First-principles data

[r2SCAN meta-GGA] Br6NaO2Os2 (Immm): plasma energy (minimum over polarisation directions) = 0.46 eV, flat-surface solar absorptance = 67 %, localized surface plasmon resonance quality factor −ε_1/ε_2 at 633 nm = 0.00, R(633 nm) = 32 %, visible light transmittance of a film 10 nm thick = 72 %
[rev-vdW-DF2] TiSi2-type titanium digermanide: mean density of states in a window of roughly ±0.2 eV centred on E_F = 0.373 states/eV per atom
[revTPSS] platinum monogermanide (PtGe) (F-43m): average volume per atom = 21.5 Å³/atom; vs measured: PtGe (Pnma): volume 16.08 Å³/atom (diffraction)
[HSE06 hybrid DFT] sodium hydrosulfide (NaHS) (R3m): computed energy gap = 4.48 eV
[DFT-LDA] Na2Te (Fm-3m): average volume per atom = 30.4 Å³/atom; vs measured: volume 32.42 Å³/atom (diffraction)
[r2SCAN meta-GGA] In7Pt2U (I4/mmm): shear modulus of elasticity = 44 GPa, Young's modulus = 114 GPa
[HSE06 hybrid DFT] ClGaS (Pca2_1): computed energy gap = 4.53 eV
[r²SCAN+rVV10] Cu2HgI4 (P-42m): heat of formation = -0.24 eV per atom
[DFT-LDA] Be3CdTe4 (P-43m): average volume per atom = 24.2 Å³/atom
[HSE06 hybrid DFT] NbO4Sb (Pnna): computed energy gap = 3.56 eV; vs measured: NbO4Sb (Pna21): band gap 3.12 eV (powder)
[r2SCAN meta-GGA] Ba15Be4O12Te7 (P-3m1): mass per unit volume = 4.52 g/cm^3, energy relative to the most stable decomposition products = 100 meV atom⁻¹, cohesive energy E_c = 5.03 eV per atom
[r2SCAN meta-GGA] BaPdH2 (P42/mmc): average volume per atom = 15.5 Å³/atom